With DFT (r2SCAN), we obtain for Be2CuScTe4 (space group I-42m, No. 121) (with the lattice vectors of Be2CuGaTe4) a bulk modulus B_0 of 71 GPa.

Calculations on TiSnWO7 (space group P21/c) with r²SCAN+rVV10 yield a ρ of 6.81 g/cm³, an energy relative to competing phases of 48 meV per atom and an energy of cohesion of 6.16 eV per atom.

With hybrid DFT (HSE06), we obtain for RbLiGaF6 (space group Imma, No. 74) a maximum absolute site-projected moment within F spheres of 0.76 μB.

Calculations on PuMnGe (space group P6_3/mmc, No. 194) with DFT (r2SCAN) yield a ρ of 10.54 g/cm³, an energy relative to competing phases of -42 meV per atom, an energy of cohesion of 4.00 eV per atom and a DOS at E_F of 1.37 per eV per atom.

Calculations on NbNi9Ga2 (space group P4/mmm, No. 123) with DFT (r2SCAN) yield a saturation magnetization of 0.067 T and a spin polarisation at the Fermi level of -72 %.

With hybrid DFT (HSE06), we obtain for AlAsO4 (space group P2_1, No. 4) a calculated electronic band gap of 6.28 eV.

With hybrid DFT (HSE06), we obtain for PaOCl (space group R-3m, No. 166) a calculated direct gap E_g^dir of 1.21 eV.

With DFT (r2SCAN), we obtain for SrCuGe2 (space group Cmcm, No. 63) a ρλ along the worst axis of 42.7 ×10⁻¹⁶ Ω m².

With DFT (r2SCAN), we obtain for AgCu2O2(SO4)2 (space group C2/m, No. 12) a plasma energy of 0.35 eV, a Fermi velocity v_F (rms) of 1.21 ×10⁵ m/s, a product of electrical resistivity ρ and carrier mean free path λ of 511 ×10⁻¹⁶ Ω m², a lowest free-carrier plasma energy of 0.06 eV, a ħω_p (max) of 0.51 eV and an electrical resistivity times electron mean free path (ρ·λ) for transport along the best axis of 249 ×10⁻¹⁶ Ω m².

With r²SCAN + spin-orbit coupling, we obtain for holes in the valence band of GeSb2Te4 (space group R3m, No. 160) (remark: The undoped crystal's own electrons and holes change the coefficient by 10 μV/K or more up to 10¹⁹ per cm³ at 300 K, up to 10²⁰ at 600 K and up to 10²⁰ at 900 K, and the second set's often at heavier doping and lower temperature too. Those values hang on the overlap, and on giving electrons and holes the same relaxation time. r2SCAN can close a real gap. HSE06 gives these bands no gap) a maximum S²σ/τ at room temperature of 4.8 ×10¹⁰ W/(m K² s), a maximum S²σ/τ at 600 K of 9.5 ×10¹⁰ W/(m K² s) and a maximum S²σ/τ at 900 K of 16 ×10¹⁰ W/(m K² s).

With DFT (r2SCAN), we obtain for Hf3Ru4Sn (space group Pmmm, No. 47) an average Bader charge of Hf of 1.63 e, an average Bader charge of Ru of -1.32 e and an average Bader charge of Sn of 0.38 e.

Calculations on Sr2CaMoO6 (space group P21/c) with hybrid DFT (HSE06) yield a calculated electronic band gap of 3.79 eV. Measurements on it find a band gap of 2.7 eV (powder, diffuse reflectance).

With DFT (r2SCAN), we obtain for WFePd4 (space group P4/mmm, No. 123) a net magnetization of 0.00 μB/atom.

Calculations on ScW2Fe9 (space group R-3m, No. 166) with DFT (r2SCAN) yield a m(Sc) of -0.41 μB and a m(W) of -0.25 μB.

With DFT (r2SCAN), we obtain for RbY3F10 (space group Fm-3m, No. 225) a phonon contribution to the Helmholtz free energy (T = 50 K) of 46 meV per atom, a phonon contribution to the Helmholtz free energy (T = 100 K) of 44 meV per atom, a phonon contribution to the Helmholtz free energy (T = 200 K) of 32 meV per atom, a phonon contribution to the Helmholtz free energy (T = 298 K) of 10 meV per atom, a phonon contribution to the Helmholtz free energy (T = 600 K) of -96 meV per atom and a phonon contribution to the Helmholtz free energy (T = 1000 K) of -296 meV per atom.

With DFT (r2SCAN), we obtain for Sc3MgIr2 (space group P-3m1, No. 164) a net magnetization of 0.00 μB/atom.

With r²SCAN+rVV10, we obtain for the tetragonal zirconia(101)/1L-ZrS2 interface (remark: an idealized interface; this method failed its lab check) a high-frequency (clamped-ion) inverse interface capacitance of 5.8 m²/F and an excess equivalent oxide thickness Δt_eq at fixed ionic positions of 2.0 angstrom.

Calculations on Li2ZnSiSe2S2 (space group C2) with DFT (PBEsol) yield a ρ of 3.319 g/cm³, an average distance from each atom to its closest neighbor of 2.274 angstrom, a b of 10.21 angstrom, a lattice parameter c of 5.621 angstrom and a conventional unit cell angle β of 134.3 degrees.

With DFT (r2SCAN), we obtain for KLiS (space group P4/nmm, No. 129) an in-plane (ab) electron effective mass of 0.42 m_0 and an electron effective mass along [001] of 0.33 m_0.

With r²SCAN+rVV10 with HSE06 band edges, we obtain for a tellurium-on-selenium antisite defect in AgAlTeSe (space group I2_12_12_1, No. 24) (at the allowed chemical potentials that minimize its formation energy) a defect formation energy at the valence band maximum (q = +1) of 0.06 eV and a defect formation energy at the valence band maximum (q = 0) of -0.05 eV.

With DFT (r2SCAN), we obtain for Sr3P6O6N8 (space group P-3, No. 147) a hull distance of 0.0 meV per atom, an energy of cohesion of 5.31 eV per atom and a ρ of 3.91 g/cm³.

With DFT (r2SCAN), we obtain for Nb2Cr3Ga (space group R-3m, No. 166) a Nb 4d electron count per atom (filled states) of 4.2, a mean energy of the filled niobium 4d states measured from the Fermi level of -2.00 eV, a Cr 3d electron count per atom (filled states) of 5.2, a mean energy of the filled chromium 3d states measured from the Fermi level of -1.83 eV, a Ga 4s electron count per atom (filled states) of 1.0 and a mean energy of the filled gallium 4s states measured from the Fermi level of -7.66 eV.

Calculations on NaMgAl(SO4)3 (space group R3c, No. 161) with DFT (r2SCAN) yield a shortest S–O bond length of 1.44 angstrom, a shortest Al–O bond length of 1.90 angstrom, a shortest Mg–O bond length of 1.96 angstrom and a shortest Na–O bond length of 2.42 angstrom.

Calculations on Ba2LaTe3 (space group P-3m1, No. 164) with r²SCAN+rVV10 yield a density of states at the Fermi energy including spin-orbit interaction of 0.35 per eV per atom.

With DFT (r2SCAN), we obtain for Ba3Ir2Si4 (space group C2/m, No. 12) a N(E_F) of 0.71 per eV per atom.

Calculations on Ni9RuGa2 (space group P4/mmm, No. 123) with DFT (r2SCAN) yield a ρλ along the worst axis of 12.4 ×10⁻¹⁶ Ω m² and a transport spin polarization P_t of 57 %.

Calculations on In3GaP3Bi (space group Pmm2) with PET-OMAD-S (machine-learned potential) yield a volume of 26.3 Å3/atom.

With DFT (r2SCAN), we obtain for Ti2Mn2RhIrAl2 (space group P-4m2, No. 115) a partial DOS of Ti 3d states at E_F per eV and Ti atom of 0.25, a partial DOS of Mn 3d states at E_F per eV and Mn atom of 0.53, a partial DOS of Rh 4d states at E_F per eV and Rh atom of 0.13, a partial DOS of Ir 5d states at E_F per eV and Ir atom of 0.12 and a partial DOS of Al 3p states at E_F per eV and Al atom of 0.049.

Calculations on Cu3Pt (space group R-3m, No. 166) (with the lattice vectors of Cu3Ni) with DFT (PBEsol) yield a wavenumber of the lowest-lying optical phonon at the Brillouin zone centre (negative if imaginary) of -41.14 cm^-1.

Calculations on tetragonal germanium dioxide (101) grown on tetragonal SrAu2O4(110) with r²SCAN+rVV10 with HSE06 band edges yield a VBO (GeO2 − SrAu2O4) of -0.647 eV and a CBO (GeO2 − SrAu2O4) of -0.0257 eV.

Calculations on Ba2IrCu (space group R3m, No. 160) with PBEsol + spin-orbit coupling yield an energy of the highest-frequency phonon mode of 25 meV.

Calculations on Cs2CuRhF6 (space group Fm-3m, No. 225) with DFT (r2SCAN) yield a volume of 15.5 Å3/atom.